DFT results

At the DFT (r2SCAN) level, S2SeTa2 (space group P2_1/m, no. 11) shows a wavelength of the dip in reflectivity of 660 nm and a reflectance at the local minimum of the reflection spectrum of 30 %.
According to DFT-PBEsol, Cl4RbSTa (space group C2, no. 5) ((010) in-plane biaxial strain of +2%) has a lowest zone-center optical phonon frequency (negative if imaginary) of 24.36 cm⁻¹, an average ε_∞ of 3.709 and a static refractive index n(0) averaged over directions of 1.926.
According to r2SCAN with spin–orbit coupling, CaBi2 (space group Cmcm) (remark: The undoped crystal's own electrons and holes change the coefficient by 10 μV/K or more up to 10²¹ per cm³ at 300 K, up to 10²¹ at 600 K and up to 10²¹ at 900 K, and the second set's often at heavier doping and lower temperature too. Those values, of which some even have their sign reversed, hang on the overlap, and on giving electrons and holes the same relaxation time. r2SCAN can close a real gap) has a ratio of c-axis electrical conductivity to relaxation time at 300 K without doping of 260 ×10¹⁸ per Ω m s, a ratio of c-axis electrical conductivity to relaxation time at 600 K without doping of 260 ×10¹⁸ per Ω m s and a ratio of c-axis electrical conductivity to relaxation time at 900 K without doping of 260 ×10¹⁸ per Ω m s.
According to DFT (r2SCAN), SrCaSn2O6 (space group Pmn21) has a 11 component of the elastic stiffness tensor in Voigt notation of 281 GPa, a 12 component of the elastic stiffness tensor in Voigt notation of 100 GPa, a 13 component of the elastic stiffness tensor in Voigt notation of 106 GPa, a 22 component of the elastic stiffness tensor in Voigt notation of 280 GPa, a 23 component of the elastic stiffness tensor in Voigt notation of 115 GPa and a 33 component of the elastic stiffness tensor in Voigt notation of 267 GPa.
According to DFT (r2SCAN), the barium lanthanum aluminum oxide Ba3LaAl2O8 (space group P2/c, no. 13) has a number of electrons in occupied 5p states per Ba atom of 5.9, an occupied Ba 5p band center relative to the valence band maximum of -10.60 eV, a number of electrons in occupied 5d states per La atom of 1.3, an occupied La 5d band center relative to the valence band maximum of -2.04 eV, a number of electrons in occupied 4f states per La atom of 0.3 and an occupied La 4f band center relative to the valence band maximum of -1.04 eV.
According to r2SCAN+rVV10, the bismuth antimonide Bi7Sb (space group Cm, no. 8) has a ΔH_f of 0.00 eV/atom.
At the DFT (r2SCAN) level, the Er-Ir-Ga compound ErIrGa (space group Pnma, no. 62) shows a hyperbolic window width of 0.00 eV and a ⟨ε_2^inter⟩ (800–2500 nm) of 40.
According to r2SCAN+rVV10, B4InPSb4 (space group I-4, no. 82) has a calculated energy gap of 0.86 eV.
According to DFT-PBEsol, the yttrium cobalt phosphide YCoP2 (space group I-4m2, no. 119) has a lowest zone-center optical phonon frequency (negative if imaginary) of 169.1 cm⁻¹.
According to mBEEF, the (010) face of Pb3SeTe2 (space group C2/c, no. 15) (13.4 Å thick film) has a surface electron affinity of 3.86 eV.
According to DFT (r2SCAN), the (100) face of Sr-Pd-Bi compound SrPd3Bi2 (space group C2/m, no. 12) (slab: large) has an O adsorption energy (r2SCAN) of -0.412 eV, an OOH adsorption energy using the regularized-restored SCAN (r²SCAN) functional of 2.04 eV and a r2SCAN adsorption energy of O relative to that of OOH of -2.45 eV.
In experiments on FeO(OH) (Pnma), the density is 4.269 g/cm³ (α, goethite, at STP). According to r2SCAN+U, goethite (FeO(OH)) (space group Pnma) has an energy above the convex hull of 0.0 meV atom⁻¹ and a volumetric mass density of 4.23 g/cm³.
At the r2SCAN+DMFT at 600 K with no U on the anions level, the strontium titanium oxide Sr3Ti2O6 (space group Imm2, no. 44) (double counting: following, bands: r2scan, kelvin: 600, wavelength: 633) shows a calculated paramagnetic-state gap in the dynamical mean-field theory calculation of optical properties of 0.0 eV, a DMFT reflectance at 633 nm of 24 %, a DMFT absorption coefficient at 633 nm of 7.5 per μm, a DMFT optical conductivity integrated up to 0.5 eV, normalized to the band-structure value of 85 % and a fraction of incident solar energy absorbed by the flat metal surface in DMFT of 75 %.
According to DFT (r2SCAN), Ce3InNiPt2Sn2 (space group Amm2, no. 38) has a magnetic moment of 0.00 μB/atom.
According to DFT (r2SCAN), Ba3IrAu (space group P21/m) has an energy above the convex hull of 47 meV atom⁻¹, an atomisation energy per atom of 3.76 eV/atom, a volumetric mass density of 7.21 g/cm³ and a DFT+SOC formation energy of -0.427 eV/atom.
At the DFT (r2SCAN) level, BSi3V5 (space group P6_3/mcm, no. 193) shows a volumetric mass density of 5.43 g/cm³, an energy relative to competing phases of 1 meV atom⁻¹, an atomisation energy per atom of 5.52 eV/atom and a total density of states (TDOS) at E_F of 0.56 per eV per atom.
At the DFT (r2SCAN) level, the Ca-Cu-Sn compound Ca2Cu2Sn (space group C2/c, no. 15) shows a hyperbolic window width of 0.00 eV and a ⟨ε_2^inter⟩ (800–2500 nm) of 42.
At the DFT (r2SCAN) level, the Zr-Ta compound Zr7Ta (space group Fm-3m, no. 225) shows an imaginary part of the interband dielectric function at 3 eV of 16 and an imaginary part of the interband dielectric function at 5 eV of 7.9.
According to DFT (r2SCAN), the (110) face of brownmillerite AlCa2MnO5 (a half-occupied layer of Mn termination above CaO) has a γ_avg of 1.31 J/m^2 and a directionally averaged mean tensile surface stress f of 0.9 N/m.
According to DFT (r2SCAN), the (10-1) face of manganese platinum oxide MnPtO4 (space group P2/m, no. 10) has a surface energy γ of 1.11 J/m^2.
According to DFT (r2SCAN), the titanium lead carbide Ti2PbC (space group P6_3/mmc, no. 194) has a 298 K rms displacement ⟨u_c²⟩^(1/2) of titanium atoms of 0.060 Å, an rms displacement of Ti perpendicular to c at 298 K of 0.065 Å, a 298 K rms displacement ⟨u_c²⟩^(1/2) of lead atoms of 0.066 Å, an rms displacement of Pb perpendicular to c at 298 K of 0.076 Å, a 298 K rms displacement ⟨u_c²⟩^(1/2) of carbon atoms of 0.071 Å and an rms displacement of C perpendicular to c at 298 K of 0.066 Å.
According to DFT (r2SCAN), NbWMo (space group I4mm) has an atomic volume of 16.4 Å³/atom.
According to DFT (r2SCAN), Cd3Se2Te3Zn2 (space group R3m, no. 160) has a lowest zone-center optical phonon frequency (negative if imaginary) of 23.95 cm⁻¹.
At the r2SCAN+rVV10 level, the (001) face of barium copper sulfide BaCuS3 (space group P2_1, no. 4) (S termination above S and Ba) shows an electron work function of 4.78 eV.
At the r2SCAN-L level, D022 Al3V (+1% equibiaxial strain in (110), other strain components zero) shows a N(E) within ~0.2 eV of E_F of 0.236 states/eV per atom, an average Fermi velocity of 1.980 10⁵ m/s, an energy relative to the unstrained structure of 2.788 meV atom⁻¹ and a mean in-plane stress (negative in compression) of 3.362 GPa.
At the DFT (r2SCAN) level, N3Si2Ti5 (space group R-3m, no. 166) shows a volumetric mass density of 4.81 g/cm³, an energy relative to competing phases of 50 meV atom⁻¹, an atomisation energy per atom of 6.14 eV/atom and a total density of states (TDOS) at E_F of 0.37 per eV per atom.
According to DFT (r2SCAN), the barium iron ruthenium arsenide BaFeRuAs2 (space group I-4m2, no. 119) has a mean Bader atomic volume of barium of 26.3 Å³, a mean Bader atomic volume of iron of 12.6 Å³, a mean Bader atomic volume of ruthenium of 19.1 Å³ and a mean Bader atomic volume of arsenic of 23.9 Å³.
At the r2SCAN+rVV10 with HSE06 band edges level, the NaCl (110)/ZnAl2O4 (110) heterojunction, lattice match 2 shows a valence band lineup (NaCl measured from ZnAl2O4) of -0.660 eV and a conduction band lineup (NaCl measured from ZnAl2O4) of -0.0141 eV.
According to hybrid DFT (HSE06), a fluorine-on-sulfur substitution in platinum tin sulfide Pt2SnS6 (space group C2/m, no. 12) (atomic position 4i: 0.33, 0, 0.9) has a transition level ε(+1/0) measured from the VBM of 0.89 eV, a transition level ε(+1/0) measured down from the CBM of 1.04 eV, a transition level ε(0/-1) measured from the VBM of 1.84 eV and a transition level ε(0/-1) measured down from the CBM of 0.09 eV.
Measurements on CuMnSb (F-43m) find a bulk modulus of 58.2 GPa (powder, synchrotron XRD in a diamond anvil cell). At the DFT (r2SCAN) level, semi-Heusler CuMnSb shows a relative change in magnetic moment per unit volumetric strain, (dM/M)/(dV/V) of 0.28 and a bulk modulus (K) of 83.6 GPa.
According to r2SCAN+rVV10, Na (100) grown on ZrSi (010) has a work of separation W_sep of 0.915 J/m^2, a minimum distance across the interface d_min of 2.90 Å and a work function difference (Na minus ZrSi) of -1.88 eV.
At the SevenNet-0 (machine-learned potential) level, Ga4Al3PAs6 (space group R3m) (remark: without LO-TO splitting) shows a highest Γ-point phonon frequency of 355 cm⁻¹.